Tl4PoSe5 (space group I4/m) was studied in r2SCAN+rVV10, where its formation energy equals -0.31 eV/atom.
HfTi2B6 (space group P6/mmm) was studied in DFT-HSE06, where its formation energy equals -1.11 eV/atom.
Within DFT-r2SCAN, beta-NbPt3 is found to have a formation energy of -0.72 eV/atom.
Within r2SCAN+rVV10, CePuH2Cl4 (space group P-6m2) is found to have a formation energy of -1.98 eV/atom.
Within SevenNet-0 (machine-learned potential), WTa2VC3 (space group R3m) is found to have a formation energy of -0.45 eV/atom.
CaAs3 (space group P-1) was studied in DFT-r2SCAN, where its formation energy equals -0.68 eV/atom.
Zr5NbC2N4 (space group Amm2) was studied in DFT-HSE06 (remark: doubtful: it includes the strain energy of another functional's geometry), where its formation energy equals -1.04 eV/atom.
NiRh2Te2 (space group Ibam) was studied in DFT-r2SCAN, where its formation energy equals -0.28 eV/atom.
Within r2SCAN+rVV10, SmRh2Zn3 (space group P6/mmm) is found to have a formation energy of -0.57 eV/atom.
Within DFT-r2SCAN, VPdNi2Ge2 (space group P4mm) is found to have a formation energy of -0.29 eV/atom.
MnZr3(P2O7)4 (space group P1) was studied in HSEsol, where its formation energy equals -2.66 eV/atom.
PdPt5Cu4 (space group P4/mmm) was studied in DFT-r2SCAN, where its formation energy equals -0.13 eV/atom.
Within DFT-r2SCAN, Ti11Se4 (space group C2/m) is found to have a formation energy of -0.75 eV/atom.
RbYbCl3 (space group P63/mmc) was studied in r2SCAN+rVV10, where its formation energy equals -2.50 eV/atom.
Within DFT-r2SCAN, Ca2Ni6P5 (space group I4/mmm) is found to have a formation energy of -0.82 eV/atom.
Sc2SnSe4 (space group Fd-3m) was studied in DFT (LDA), where its formation energy equals -1.27 eV/atom.
IrCo7 (space group Fm-3m) was studied in RPA@PBEsol (remark: doubtful: it includes the strain energy of another functional's geometry), where its formation energy equals -0.01 eV/atom.
LaMgIn2 (space group Fm-3m) was studied in DFT-r2SCAN, where its formation energy equals -0.45 eV/atom.
LiCoRuF6 (space group P-31c) was studied in r2SCAN+U, where its formation energy equals -2.33 eV/atom.
Ge2Bi2Se5 (space group Cm) was studied in DFT-PBEsol, where its formation energy equals -0.27 eV/atom.
Within r2SCAN+rVV10, Sc3As2S (space group Immm) is found to have a formation energy of -1.82 eV/atom.
Experiment gives AuCu3 (Pm-3m) a formation enthalpy of -29 kJ/mol (320 K). L12 AuCu3 was studied in MS-B86bl, where its formation energy equals -0.07 eV/atom.
scandium(III) selenide (space group Fddd) was studied in r2SCAN+rVV10, where its formation energy equals -1.98 eV/atom.
Within DFT-PBEsol, Mg2Zr2Li (space group I4/mmm) is found to have a formation energy of 0.17 eV/atom.